Calculations on sodium aurate (Cmcm) with HSE06@PBE yield a calculated band gap of 2.79 eV.
Calculations on Ge2 S1 Se1 (Cm) with r2SCAN+rVV10 yield a calculated band gap of 0.21 eV. When Ge2 S1 Se1 (alloy, Pnma) is measured, the band gap is 1.38 eV (polarised absorption and photoreflectance).
With r2SCAN+U, we obtain for CaNpTiO6 (P-31c) a calculated band gap of 2.49 eV.
Calculations on Ba2 P1 Pd1 (P21/m) with HSE06 yield a calculated band gap of 0.00 eV.
Calculations on Al3 As2 In1 N2 (P3m1) (at 10 gigapascals) with rev-vdW-DF2 yield a calculated band gap of 0.00 eV.
Calculations on fluorine (R-3m) (at 1 gigapascals) with r2SCAN+D3(BJ) (remark: doubtful: two programs disagree under rVV10) yield a calculated band gap of 3.30 eV.
Calculations on RbGaH4 (F-43m) (-0.5% biaxial strain in the (111) plane) with TASK yield a calculated band gap of 7.08 eV.
With HSE06, we obtain for Cs2 F10 H4 Pd1 (P21/c) a calculated band gap of 4.41 eV.